- Ti₅Ge₂Sb (#140): DFT-r2SCAN unscreened Drude plasma frequency ħω_p 2.48 eV, lowest principal unscreened plasma frequency 2.32 eV, ħω of the lowest plasmon 18.06 eV, solar absorptance of an opaque sample 48 %, visible transmittance T_vis at a film thickness of 10 nm 28 %, hyperbolic window width 0.00 eV
- NbNiB (#63): DFT-r2SCAN maximum phonon energy 100 meV
- La3Ga5TaO14 (P321), (11-21) surface, ending in O over GaO2: DFT-r2SCAN work function 4.60 eV
- Ga₂CrSbO₈ (#65): r²SCAN+U energy separation to the next valence band of the same spin 0.20 eV
- CaB2S4 (Cc): r²SCAN shifted to the HSE06 gap long-wavelength index of refraction 2.25, electronic part of the relative permittivity (εel) 5.05, refractive index at 589 nm 2.34, birefringence in the long-wavelength limit 0.086, birefringence Δn at 589 nm 0.095, νd 19
- MgZn₃S₂Te₂ (#160), lattice parameters set to CdZn₃S₂Te₂ values: DFT-HSE06 theoretical smallest direct gap 1.393 eV
- Pb₃Si₃N₈ (#174), under biaxial strain of -1.6% in the (0001) plane: DFT-HSE06 average volume per atom 13.4 Å^3/atom
- Gd₃ScO₆ (#36): DFT-r2SCAN B0 141 GPa
- Mo₂B contact on AlSb(001): r²SCAN with HSE06 band edges (remark: this method failed its lab check) n-SBH 0.78 eV, p-SBH 0.79 eV
- Sr₃Pd₂Zn₂P₄ (#164): DFT-r2SCAN G-modulus 40.7 GPa, tensile modulus 104 GPa, Poisson's coefficient ν 0.27, ρ 5.16 g cm⁻³, bulk modulus B 75.4 GPa, universal anisotropy factor AU 0.19
- La on Si(001): r²SCAN with HSE06 band edges n-SBH 0.159 eV, p-SBH 0.960 eV [measured: La on Si: Schottky barrier for electrons = 0.4 eV (n-type), Schottky barrier for holes = 0.7 eV (p-type)]
- KZnF₃(110) [Pm3̄m] grown on CaF₂(110) [Fm3̄m]: r²SCAN+rVV10 with HSE06 band edges valence band offset ΔEv (positive if lower in CaF₂) 0.94 eV, conduction band offset ΔEc (positive if lower in CaF₂) -2.17 eV
- CsGaTe₂ (#40): PET-MAD-S 1.6 (machine-learned potential) average volume per atom 46.8 Å^3/atom [measured: CsGaTe2 (C2/c): volume = 38.40 Å³/atom (diffraction)]
- Ta₄RhCu (#65): DFT-HSE06 E_f -0.08 eV/atom
- NbSe₂/TiS₃ monolayer contact: r²SCAN+rVV10 rigid work of separation 0.299 J/m^2, interfacial separation d_int 3.351 Å, WF of the contact 5.790 eV, sheet-induced vacuum level shift -0.211 eV
- Ca₂MnTaO₆ (#11), (010) face, terminated by 2 O over MnTa, from the bulk band edges: DFT-HSE06 surface IP 6.14 eV
- ScGaO₃ (#194): DFT-r2SCAN magnetic moment 0.00 μ_B/atom
- D019 lanthanum trialuminide: vdW-DF-cx average volume per atom 21.9 Å^3/atom
- cubic barium stannate (#221): r²SCAN with spin–orbit coupling intrinsic electrical conductivity divided by the relaxation time at 900 K 0.00090 ×10¹⁸ per Ω m s
- Nb₈AsP₇ (#38), C_P (site 3 of 5), site fraction 1/14: optPBE-vdW density of states within about 0.4 eV of the Fermi energy 0.387 states/eV per atom
- Ba₂PCl (#166), temp. 300 K: r²SCAN+rVV10 κ-weighted median phonon group velocity for transport along the most conductive direction 1.4 km s⁻¹, τ_median of heat carriers along the axis of largest κ 8.9 ps
- AgCu₂PSe₄ (#121): DFT-r2SCAN theoretical minimum direct band gap 0.53 eV
- CrB-type SrSi (Cmcm), (110) surface, ending in Sr over Si: DFT-r2SCAN directionally averaged tensile surface stress 1.1 N/m
- Mn₂GaC (#160): DFT-r2SCAN Mn 3d orbital occupancy per atom 5.6, barycentre of the filled part of the Mn 3d band referenced to the Fermi energy -2.89 eV, Ga 4s orbital occupancy per atom 1.2, barycentre of the filled part of the Ga 4s band referenced to the Fermi energy -6.84 eV, Ga 4p orbital occupancy per atom 2.3, barycentre of the filled part of the Ga 4p band referenced to the Fermi energy -4.05 eV